First-principles data

YNiCu2 (R3m, no. 160); DFT-r2SCAN; ρλ figure of merit along the worst transport axis: 20.6 ×10⁻¹⁶ Ω m²
RhBiSb (P21/c); DFT-r2SCAN; enthalpy of formation: -0.3 eV/atom
Ta2Pd (Fmmm, no. 69); PET-OMat-S (machine-learned potential) (remark: without LO-TO splitting); highest phonon wavenumber at q = 0 (without LO–TO splitting): 167 cm⁻¹
Fe2Co (C2/m, no. 12); DFT-r2SCAN; plasma energy ħω_p: 6.23 eV; RMS Fermi velocity: 7.09 ×10⁵ m/s; λ × ρ0: 11.1 ×10⁻¹⁶ Ω m²; smallest principal plasma frequency: 6.10 eV; largest intraband plasma frequency: 6.37 eV; resistivity–mean free path product along the best axis: 10.7 ×10⁻¹⁶ Ω m²
RuZn3/InAs(001) interface; DFT-r2SCAN; interfacial energy: 0.76 J m⁻²
Cs3In3P2 (R-3m, no. 166); PET-MAD-S 1.6 (machine-learned potential); volume: 34 Å³/atom
Sr2IrO4 (P2/m, no. 10); DFT-HSE06; volume: 17 Å³/atom [observed: Sr2IrO4 (I41/acd): volume = 13.89 Å³/atom (diffraction)]
Fr2LiNbSe4 (Fddd, no. 70); r2SCAN+rVV10; energy above the convex hull: 0.0 meV atom⁻¹; theoretical density: 4.99 g/cm³; formation energy per atom including spin-orbit coupling: -1.310 eV/atom